orthorhombic ruthenium sesquisilicide by HSE06 with spin–orbit coupling => thermoelectric power of the undoped crystal at 600 K 571 uV/K, thermoelectric power of the undoped crystal at 900 K 387 uV/K
AlB7N8 (space group Imm2) by r2SCAN+D3(BJ) => atomic volume 9.7 Å^3/atom
ordered Ba1.5Sr0.5Ge (space group Ibam), conduction electrons by HSE06 with spin–orbit coupling => highest power factor normalised by the relaxation time at 300 K 5.1 ×10¹⁰ W/(m K² s), highest power factor normalised by the relaxation time at 600 K 18 ×10¹⁰ W/(m K² s), highest power factor normalised by the relaxation time at 900 K 30 ×10¹⁰ W/(m K² s)
Zr5Ge3 in contact with AlN(000-1) by r2SCAN => interfacial energy γ 2.15 J/m^2
SrCaPd4Sn2 (space group P-6m2), 119Sn Mössbauer spectrum by r2SCAN => tin isomer shift referenced to SnO2 or CaSnO3 1.67 mm/s, Mössbauer quadrupole splitting of tin -1.59 mm/s, Vzz at the Sn nucleus 19.2 ×10²¹ V/m², EFG asymmetry (Sn) 0.00
CaCu3Ge4O12 (space group Im-3) by r2SCAN => closest Ge–O contact distance 1.90 Å, closest Cu–O contact distance 1.96 Å, closest Ca–O contact distance 2.55 Å
C (carbon) (space group Fd-3m), complex of a substitutional B impurity and H in an interstitial position by HSE06 (remark: shallow levels aren't counted) => highest stable charge state 0 e, lowest charge at which the defect is stable -2 e
AuInPd6 (space group C2/m) by r2SCAN => bulk elastic modulus 169 GPa
La3NiPt2Zn3 (space group P-62m) by r2SCAN => 11 component of the elastic stiffness tensor in Voigt notation 100 GPa, 12 component of the elastic stiffness tensor in Voigt notation 64.6 GPa, 13 component of the elastic stiffness tensor in Voigt notation 76.0 GPa, 33 component of the elastic stiffness tensor in Voigt notation 138 GPa, 44 component of the elastic stiffness tensor in Voigt notation 38.8 GPa
Mg3Rh2PdSn3 (space group P-62m) by r2SCAN => ρλ product along the least favorable axis 29.6 ×10⁻¹⁶ Ω m²
Ca2CuP2 (space group C2/m) by r2SCAN => CIELAB lightness 67, redness (a*) -2, yellowness (b*) -2, CIELAB chroma C* 3
N8Na4U3Zr (space group R-3m) by r2SCAN shifted to the HSE06 gap => real part of the refractive index at 589 nm with the electric field perpendicular to c 2.87, RI at 589 nm (along c) 2.22
Sr3CaSi8 (space group R32), (10-10) surface by r2SCAN => VBM depth below vacuum 3.63 eV
Ca5N6Si2 (space group C2/m) by r2SCAN => electron density-of-states effective mass 1.9 m0, NC (300 K) 6.8e+19 cm^-3, energy difference between the first and second conduction bands 0.08 eV, mh* 1.7 m0, mdh* 3.0 m0, effective density of states in the valence band at 300 K 1.3e+20 cm^-3
Nb4Ni5Sn5 (space group I-4) by r2SCAN => mean atoms-in-molecules (AIM) charge on Nb 1.16 e, mean atoms-in-molecules (AIM) charge on Ni -0.94 e, mean atoms-in-molecules (AIM) charge on Sn 0.01 e
LaRh3Si2 (space group Imma) by r2SCAN => unscreened plasma frequency 2.7 eV, ⟨v_F²⟩^(1/2) 0.54 ×10⁶ m/s, spin-summed density of states at the Fermi energy 0.15 per eV per atom, electron–phonon coupling constant λ 0.13, transport electron-phonon coupling constant 0.12, λtr-weighted median phonon energy 15 meV
NbO8Ta2 (space group C2/m), element: Li by r2SCAN => calculated electronic band gap with the voids filled by Li atoms 2.26 eV
P2Se6TbTl (space group P21), at a temperature of 300 K by r2SCAN+rVV10 => a-axis lattice thermal conductivity of a single 100 nm grain 0.56 W/(m K), lattice thermal conductivity along the b axis within a single 100 nm grain 0.61 W/(m K), lattice thermal conductivity κL of an individual 100 nm crystallite along the c axis 0.34 W/(m K)
ordered Ba0.5Ca0.5Al2O4 (space group P-31m), p-type conduction by r2SCAN with spin–orbit coupling => Seebeck coefficient α for a doping density of 1e+18/cm³ at 600 K 811 uV/K, Seebeck coefficient α for a doping density of 1e+19/cm³ at 600 K 612 uV/K, Seebeck coefficient α for a doping density of 1e+20/cm³ at 600 K 414 uV/K, Seebeck coefficient α for a doping density of 1e+21/cm³ at 600 K 221 uV/K
InNbTa2 (space group P4/mmm) by r2SCAN => ρλ product along the least favorable axis 22.7 ×10⁻¹⁶ Ω m²
TlPd3O4 (space group Fm-3m), at 600 K by r2SCAN => frequency ω at which the normalized cumulative κL reaches 50% 97 cm⁻¹, frequency ω at which the normalized cumulative κL reaches 90% 262 cm⁻¹
O7P2Te (space group P-1) by r2SCAN => atomic volume 13.6 Å^3/atom
Cu2ZnSiSe4 (space group I-42m) by HSE06 with spin–orbit coupling => equilibrium electron-hole pair density of the undoped crystal at 900 K 2.3e+15 cm^-3
Hf4CuGa (space group P4/mcc) by r2SCAN => unscreened free-carrier plasma energy ħω_p 3.23 eV, smallest principal Drude plasma energy ħω_p 2.36 eV, position of the lowest plasmon resonance 16.33 eV, localised surface plasmon Q factor (−ε1/ε2) for 633 nm light 0.18, solar absorptance of an opaque sample 40 %, visible light transmittance of a 10 nm film 31 %
Ag3F8Sb (space group C222) by r2SCAN+rVV10 => rate of change of the band gap with pressure -121 meV/GPa, calculated V(dE_g/dV) 1.69 eV, calculated derivative of the smallest direct gap with respect to ln V 1.69 eV, inverse volume compressibility 14.0 GPa
In4IrRh3 (space group P4/mmm) by r2SCAN => unscreened free-carrier plasma energy ħω_p 5.23 eV, smallest principal Drude plasma energy ħω_p 4.67 eV, position of the lowest plasmon resonance 11.95 eV, solar absorptance of an opaque sample 45 %, visible light transmittance of a 10 nm film 31 %, hyperbolic bandwidth 0.00 eV
GeS2 (germanium disulfide) (space group P42/nmc) by r2SCAN+D3(BJ) => atomic volume 22.2 Å^3/atom; vs observed: GeS2 (I-42d): volume = 22.88 Å³/atom (diffraction)
KLa5Te8 (space group I-4) by r2SCAN+rVV10 => closest La–Te contact distance 3.23 Å, closest K–Te contact distance 3.36 Å
MgPd2Pt4 (space group C2/m) by r2SCAN => calculated electronic band gap Eg with SOC included 0.00 eV
CdBr2 (space group P63mc) by r2SCAN+rVV10 => rate of change of the band gap with pressure 3.8 meV/GPa, calculated V(dE_g/dV) -0.07 eV, calculated derivative of the smallest direct gap with respect to ln V -0.07 eV, inverse volume compressibility 19.3 GPa
BiSn2Te (space group I41/amd) by r2SCAN+rVV10 => C_abs/V of a small sphere in water (400–700 nm) 7.0 μm²/μm³, C_abs/V of a small sphere in water (700–1350 nm) 2.4 μm²/μm³
La3NS3(001) (space group Pnma), terminated by a half-occupied layer of S over S by r2SCAN => specific surface energy 0.51 J/m^2